{"formula": "ZrTi2Bi", "sg": "Cmcm", "xc": "DFT (r2SCAN)", "ρ_calc [g/cc]": 7.86}
{"formula": "MgNbPd6 intermetallic", "sg": "Fm-3m", "xc": "DFT (r2SCAN)", "formation energy from the elements [eV/atom]": -0.49}
{"formula": "melt-quenched amorphous (HfO2)0.659(La2O3)0.176(SiO2)0.165", "xc": "DFT (r2SCAN)", "remark": "a learned potential made the glass", "ε_s": 18.265}
{"formula": "FeRh2Zn intermetallic", "sg": "P4/mmm", "xc": "DFT (r2SCAN)", "elastic tensor component C11 [GPa]": 305, "elastic tensor component C12 [GPa]": 167, "elastic tensor component C13 [GPa]": 159, "elastic tensor component C33 [GPa]": 294, "elastic tensor component C44 [GPa]": 118, "elastic tensor component C66 [GPa]": 123}
{"formula": "TiIrAl intermetallic", "sg": "P63/mmc", "xc": "DFT (r2SCAN)", "Ti spin moment magnitude (with SOC) [μ_B]": 0.37, "net spin moment with SOC [μB per formula unit]": 0.44}
{"formula": "β-Al0.75In0.25GaO3/β-Al0.75Ga1.25O3 on β-Ga2O3(001)", "xc": "a dielectric-dependent hybrid + spin-orbit coupling", "remark": "this method failed a lab check: barrier for holes", "valence band discontinuity ΔE_v (positive if higher in β-Al0.75In0.25GaO3) [eV]": 0.010}
{"formula": "Gd3Si2O6Cl5", "sg": "C2/m", "xc": "an estimate of Ce³⁺'s light (r²SCAN+U ΔSCF and a learned potential's force constants, scaled to measurement)", "predicted energy of the 5d–4f luminescence of Ce³⁺ [eV]": 3.37}
{"formula": "CrUSe4", "sg": "P2/m", "xc": "r²SCAN+rVV10", "formation energy from the elements [eV/atom]": -1.08}
{"formula": "zinc cadmium telluride Zn2CdTe3", "sg": "Cmc21", "xc": "DFT (r2SCAN)", "hole effective mass (harmonic mean over directions) [m₀]": 0.268}
{"formula": "ZrGeO4", "sg": "I41/a", "case": "interstitial Ge", "xc": "DD-RSH-CAM", "remark": "further charges may be stable", "ε(4+/2+) − E_v [eV]": 4.47, "E_c − ε(4+/2+) [eV]": 2.50, "ε(2+/0) − E_v [eV]": 4.81, "E_c − ε(2+/0) [eV]": 2.16}
{"formula": "V3Si(110) (Pm-3n) on MoTe2(001) (P21/m)", "xc": "r²SCAN+rVV10", "interface separation energy [J m⁻²]": 2.14, "minimum distance across the interface d_min [angstrom]": 2.62, "Φ(V3Si) − Φ(MoTe2) [eV]": -0.858}
{"formula": "YHfPd4Al2 intermetallic", "sg": "P-6m2", "xc": "DFT (r2SCAN)", "Fermi velocity v_F (rms) [×10⁶ m/s]": 0.52, "ħω_ln [meV]": 14, "Allen–Dynes root-mean-square phonon frequency ω_2 [meV]": 18, "λ⟨ω²⟩ [meV²]": 130, "phonon energy ħω where cumulative λ(ω) reaches λ/2 [meV]": 15, "maximum phonon energy [meV]": 38}